Computed values

1. PtNiFe6 in Cmmm, orthorhombic: r2SCAN with spin–orbit coupling anisotropy constant K 2.18 MJ/m³, MCA energy 0.19 meV per magnetic atom, magnetic anisotropy field HK 2.5 T, hardness parameter κ 0.75, theoretical (BH)_max 964 kJ/m³, spin magnetization μ₀M 2.20 T
2. Co12Hf2P7 in P-6, hexagonal: r2SCAN with spin–orbit coupling anisotropy constant K 0.74 MJ/m³, MCA energy 0.36 meV per magnetic atom, magnetic anisotropy field HK 5.2 T, hardness parameter κ 2.71, theoretical (BH)_max 25 kJ/m³, spin magnetization μ₀M 0.35 T
3. Fe7Mn2Y3 in R-3m, rhombohedral: r2SCAN with spin–orbit coupling anisotropy constant K 0.51 MJ/m³, MCA energy 0.070 meV per magnetic atom, magnetic anisotropy field HK 0.99 T, hardness parameter κ 0.62, theoretical (BH)_max 336 kJ/m³, spin magnetization μ₀M 1.30 T
4. Ni2Cr in C2/m, monoclinic: r2SCAN with spin–orbit coupling anisotropy constant K 0.21 MJ/m³, MCA energy 0.045 meV per magnetic atom, spin magnetization μ₀M 0.14 T
5. Ni15Mn2Y2 in R-3m, rhombohedral: r2SCAN with spin–orbit coupling anisotropy constant K 0.43 MJ/m³, MCA energy 0.038 meV per magnetic atom, magnetic anisotropy field HK 1.5 T, hardness parameter κ 1.01, theoretical (BH)_max 105 kJ/m³, spin magnetization μ₀M 0.73 T
6. GaMn3 in I4/mmm, tetragonal: r2SCAN with spin–orbit coupling anisotropy constant K -1.21 MJ/m³, MCA energy -0.15 meV per magnetic atom, spin magnetization μ₀M 0.69 T [observed: magnetic anisotropy constant 1 MJ/m³ (D0_22, 298 K), saturation magnetisation 0.23 T (D0_22, 298 K)]
7. ScMnFeC2 in I-4m2: r2SCAN with spin–orbit coupling anisotropy constant K 0.95 MJ/m³, MCA energy 0.15 meV per magnetic atom, magnetic anisotropy field HK 3.9 T, hardness parameter κ 1.78, theoretical (BH)_max 75 kJ/m³, spin magnetization μ₀M 0.61 T
8. Mn3Tl2CsCl9 in R-3m, rhombohedral: r2SCAN with spin–orbit coupling anisotropy constant K -0.12 MJ/m³, MCA energy -0.096 meV per magnetic atom
9. VTa2Sr3O9 in P-3m1, trigonal: r2SCAN with spin–orbit coupling anisotropy constant K 0.039 MJ/m³, MCA energy 0.047 meV per magnetic atom
10. GaMn2C in R3m, rhombohedral: r2SCAN with spin–orbit coupling anisotropy constant K -0.66 MJ/m³, MCA energy -0.093 meV per magnetic atom
11. MnLa2N3 in Immm, orthorhombic: r2SCAN with spin–orbit coupling anisotropy constant K 1.03 MJ/m³, MCA energy 0.59 meV per magnetic atom
12. VScLiF6 in P4_2nm, tetragonal: r2SCAN with spin–orbit coupling anisotropy constant K -0.040 MJ/m³, MCA energy -0.027 meV per magnetic atom, spin magnetization μ₀M 0.33 T
13. CsCrS2O8 in P-3, trigonal: r2SCAN with spin–orbit coupling anisotropy constant K 0.0020 MJ/m³, MCA energy 0.0022 meV per magnetic atom, spin magnetization μ₀M 0.19 T [observed: saturation moment per atom 0.25 μB (powder, 1.8 K, magnetisation against field)]
14. TaRuSrO6 in P312, trigonal: r2SCAN with spin–orbit coupling anisotropy constant K 1.39 MJ/m³, MCA energy 1.1 meV per magnetic atom
15. ZnFe5Ti4 in P4/mmm, tetragonal: r2SCAN with spin–orbit coupling anisotropy constant K 0.43 MJ/m³, MCA energy 0.073 meV per magnetic atom, hardness parameter κ 1.72, theoretical (BH)_max 36 kJ/m³, spin magnetization μ₀M 0.43 T
16. GaRuV2 in Immm, orthorhombic: r2SCAN with spin–orbit coupling anisotropy constant K 0.37 MJ/m³, MCA energy 0.063 meV per magnetic atom